Calculated properties

Compound & Symmetry & System & Functional & Volume [Å^3/atom] & measured \\
\hline
Sc2CoIn & P4/mmm & -1% biaxial strain in the (100) plane & HSE06 hybrid DFT & 19.3 & - \\
Ca3La2 & R-3m & pressure: 4 GPa & PET-OMat-S (machine-learned potential) & 34.3 & - \\
BiHf3N2 & P6_3/mmc & - & r2SCAN meta-GGA & 15.5 & - \\
CaPdCu4 & F-43m & - & OFR2 & 14.2 & - \\
MgLu3O & Pm-3m & - & DFT (PBEsol) & 20.1 & - \\
Cs2ZnSnCl6 & Fm-3m & - & r2SCAN+rVV10 & 28.7 & - \\
Eu2Au3In4 & P-62m & - & r2SCAN meta-GGA & 24.4 & volume = 24.29 Å³/atom (diffraction) \\
KIn5S8 & C2/m & - & r2SCAN+rVV10 & 23.5 & - \\
Ag8Cu & C2/m & under biaxial strain of +4.5% in the (100) plane & r2SCAN meta-GGA & 17.5 & - \\
LuNiGa2S5 & P3m1 & - & rev-vdW-DF2 & 20.5 & - \\
ordered SrS0.25Se0.75 & Pmmm & - & r2SCAN+D3(BJ)-ATM & 29.6 & - \\
Fe3Ni3C2 & P312 & 2/2 superlattice & SevenNet-l3i5 (machine-learned potential) & 9.8 & - \\
CuMg30FeO32 & P4/mmm & - & r2SCAN+U & 9.3 & - \\
Fe7Ni2 & P-3m1 & - & r2SCAN meta-GGA & 11.6 & - \\
CsRbNaYCl6 & F-43m & -2.4% biaxial strain in the (001) plane & DFT (PBEsol) & 28.7 & - \\
ZnTeSe (Se content 24.4%) & F-43m & disordered solid solution & r2SCAN+rVV10 & 26.6 & - \\
LaAuO2 & P6_3/mmc & - & r2SCAN meta-GGA & 19.4 & - \\
Ca2HfZrSb4 & P2/m & - & HISS & 28.1 & - \\
ilmenite-type MgSnO3 & - & - & SevenNet-l3i5 (machine-learned potential) & 11.7 & - \\
CrNi & P4/mmm & - & DFT (PBEsol) & 10.7 & - \\
SrCu2GeSb2 & P-3m1 & - & r2SCAN meta-GGA & 22.7 & - \\
K2Ba3Pd4O8 & Pm & - & r2SCAN meta-GGA & 18.5 & - \\
Bi2Te2.267Se0.733 & R-3m & random alloy & r2SCAN+rVV10 & 33.6 & - \\
Li6NI3 & P-3m1 & - & TPSS & 20.0 & - \\